First-principles data

Within r2SCAN+rVV10, Sr2As (P2_1/c) is found to have a volume of 36.2 Å³ per atom.
Within GGA-PBEsol, Fe8B3C (P422) is found to have a volume of 8.5 Å³ per atom.
ordered Rb2KSb0.5As0.5 (P-6m2) was studied in r2SCAN+rVV10, where its volume equals 42.7 Å³ per atom.
ordered AlAs0.5Sb0.5 (P-4m2) ((001) biaxial strain, ε = +2.4%) was studied in PET-OMAD-S (machine-learned potential), where its volume equals 26.5 Å³ per atom.
pyrite-type SnO2 (Pa-3) was studied in r2SCAN+rVV10, where its volume equals 11.0 Å³ per atom. In the lab, SnO2 (P42/mnm) shows a volume of 11.91 Å³/atom (diffraction).
Sn5TlBr12 (C2/m) was studied in r2SCAN+rVV10, where its volume equals 34.0 Å³ per atom.
Within HISS, ordered Mg0.5Zn0.5GeAs2 (I-4) is found to have a volume of 23.3 Å³ per atom.
Within r²SCAN, ordered In0.5Al0.5P0.25Sb0.75 (P3m1) is found to have a volume of 29.8 Å³ per atom.
AlNi8B15O32 (P1) was studied in r2SCAN+U, where its volume equals 7.8 Å³ per atom.
Within r2SCAN+rVV10, InAuS2 (Ibam) is found to have a volume of 23.8 Å³ per atom.
Zn2Au3Ba (Cmcm) was studied in r²SCAN, where its volume equals 21.7 Å³ per atom.
ordered Sr0.5Ca0.5AuGa (P-3m1) (uniaxially strained by -0.75% along [1-100]) was studied in HSE06, where its volume equals 23.4 Å³ per atom.
Within r²SCAN, AlZn5Ag2 (Pbam) ((010) biaxial strain, ε = +2%) is found to have a volume of 15.5 Å³ per atom.
Pd5In (Cmmm) was studied in r²SCAN, where its volume equals 15.6 Å³ per atom.
Within r²SCAN, V2Cu3Tl3S8 (C2) is found to have a volume of 23.5 Å³ per atom.
TaNb2Fe8Al (P3m1) was studied in r²SCAN, where its volume equals 13.3 Å³ per atom.
Within r²SCAN, Pd2Mg2La (I4/mmm) is found to have a volume of 21.5 Å³ per atom.
AgSrAsO4 (Cmcm) was studied in PET-OMat-S (machine-learned potential), where its volume equals 15.8 Å³ per atom.
In2Mg (R32) was studied in GGA-PBEsol, where its volume equals 23.9 Å³ per atom.
Pb2SnCd3As3Sb3 (Cm) was studied in SG4, where its volume equals 31.6 Å³ per atom.
Within r²SCAN, Cs3NaHg2F8 (P-3m1) is found to have a volume of 20.9 Å³ per atom.
Within r2SCAN+D3(BJ), C14H12N2S4 (P-1) is found to have a volume of 10.9 Å³ per atom.
Within r²SCAN, TiTa (P4/nmm) (superlattice with a 4 + 4 repeat) is found to have a volume of 17.6 Å³ per atom.
Au5Ge (C2) was studied in r²SCAN, where its volume equals 17.6 Å³ per atom.
WSr3N3 (P6_3/m) was studied in r²SCAN, where its volume equals 20.8 Å³ per atom.
Within r²SCAN, Rh6Ti5Ge (P2/m) is found to have a volume of 14.5 Å³ per atom.
Within r2SCAN+rVV10, C12H8N4NiO2 (P2_1/c) is found to have a volume of 10.2 Å³ per atom.
Sc12C5O (C2/m) was studied in r²SCAN, where its volume equals 17.4 Å³ per atom.
antiperovskite Ca3SbN was studied in HSE06, where its volume equals 22.8 Å³ per atom. In experiments on it, the volume is 22.87 Å³/atom (diffraction).
ScInO2ClBr (Pmm2) was studied in MACE-MPA-0+D3(BJ) (machine-learned potential), where its volume equals 20.0 Å³ per atom.
Ir2Y3Si2 (Cmcm) was studied in r²SCAN, where its volume equals 20.0 Å³ per atom.
Within GGA-PBEsol, GaBa (C2/m) is found to have a volume of 37.2 Å³ per atom.